Computed values

- TaN (I41md), -1% biaxial strain in the (001) plane: DFT (PBE) computed direct gap Eg,dir 0.950 eV
- Ca6Ir2Ge (#140): r2SCAN meta-GGA ρ_calc 4.78 g/cc, E_coh per atom 3.81 eV per atom, DOS(EF) 0.46 per eV per atom
- CdSe (P63/mmc): r2SCAN meta-GGA V/N 23.3 Å3/atom [lab value: CdSe (P63mc): volume = 28.05 Å³/atom (diffraction)]
- NaMnF5 (#15): r2SCAN meta-GGA E_form -2.79 eV per atom
- SrCaSn2N4 (R-3m): r2SCAN with spin-orbit coupling spin splitting at the top of the valence band with the r2SCAN meta-GGA 0.000 meV, αR (VBM, r2SCAN) 0.00 eV Å, CB-edge spin splitting Δc from r2SCAN 0.000 meV, r²SCAN conduction-band-edge Rashba constant 0.00 eV Å, valley splitting at the valence band maximum (r2SCAN) 0.000 meV
- Li3Mn2BeP3 (#44): r2SCAN+rVV10 maximum magnetic moment on an individual atom 3.71 μB, magnetization 0.00 T, energy by which FM order is favored over the best competing order -564.8 meV per magnetic atom
- NiV2N2 (#139): r2SCAN meta-GGA E_form -0.91 eV per atom
- defect chalcopyrite mercury gallium sulfide: DFT (PBEsol) GH 22.89 GPa, VRH Young's modulus 57.94 GPa, c11 59.28 GPa, c12 27.56 GPa, c13 34.24 GPa, c33 60.79 GPa
- BeHgS2 (R3m), +3.6% uniaxial strain along [0001]: DFT (PBEsol) speed of sound (longitudinal, polycrystalline) 4.258 km s⁻¹, transverse elastic wave velocity in the polycrystal 2.290 km s⁻¹, elastic Debye temperature θD 283.3 K
- Cs2HgSnTe4 (#121): r2SCAN meta-GGA magnetic moment 0.00 μB per atom
- Pt3AlO2 (P-3m1): r2SCAN meta-GGA V/N 12.1 Å3/atom
- Tm2Cd4Zn3 (#12): a learned potential, Reuss's bound at 300 K, on a structure that the potential relaxed and DFT didn't Reuss bulk modulus at room temperature from a machine-learning interatomic potential 65.8 GPa
- cubic KSF: DFT (PBEsol) (remark: without LO-TO splitting) highest optical phonon frequency at Γ 724 cm⁻¹ [lab value: highest zone-centre phonon = 740 cm⁻¹ (powder, infrared absorption in Nujol mull)]
- Cs3AsO4 (caesium arsenate) (#44): HSE06 hybrid DFT computed smallest direct gap 5.02 eV
- NaTlW2O8 (#82): r2SCAN meta-GGA E_form -1.98 eV per atom
- Rb4BrF3 (#221): revPBE V/N 30.7 Å3/atom
- Rh3SbTe3 (#8): r2SCAN meta-GGA computed VBM–CBM gap 0.00 eV
- GePN3 (#9): r2SCAN+rVV10 ρ_calc 4.08 g/cc, E_hull (compound itself excluded from the hull) 24 meV atom⁻¹, E_coh per atom 4.73 eV per atom
- Ir (iridium), under uniaxial strain of +2.4% in the [001] direction: DFT (PBEsol) phonon contribution to the basal-plane electrical resistivity at room temperature 4.776 μΩ-cm, c-axis resistivity due to electron-phonon scattering at room temperature 4.569 μΩ-cm, electron-phonon interaction constant lambda 0.420, 300 K electron mean free path 8.452 nm [lab value: unstrained Ir (Fm-3m): resistivity = 5.3 μΩ cm (298 K, near room temperature), resistivity = 5.3 μΩ cm (293 K), electron–phonon coupling constant = 0.34 (by McMillan's formula, inverted McMillan formula from Tc and the Debye temperature)]
- NiTiF6 (R-3): r2SCAN+U+rVV10 E_form -3.14 eV per atom
- RbFeUO5 (#5): the learned potential PET-OMATPES, at its own relaxed structure and not DFT's MLIP-relaxed volume 16.30 Å3/atom, formation energy from a machine learning potential at its own optimized geometries -2.552 eV per atom, MLIP energy above competing phases (MLIP-relaxed structures) 55 meV atom⁻¹
- Ca5ZnTi6O18 (#143): HSE06 hybrid DFT computed VBM–CBM gap 4.49 eV
- GaBAs2 (#160), under uniaxial strain of +1.5% in the [0001] direction: PET-OMat-S (machine-learned potential) V/N 18.8 Å3/atom
- ZnCrF5 (#15): r2SCAN meta-GGA magnetic moment 0.00 μB per atom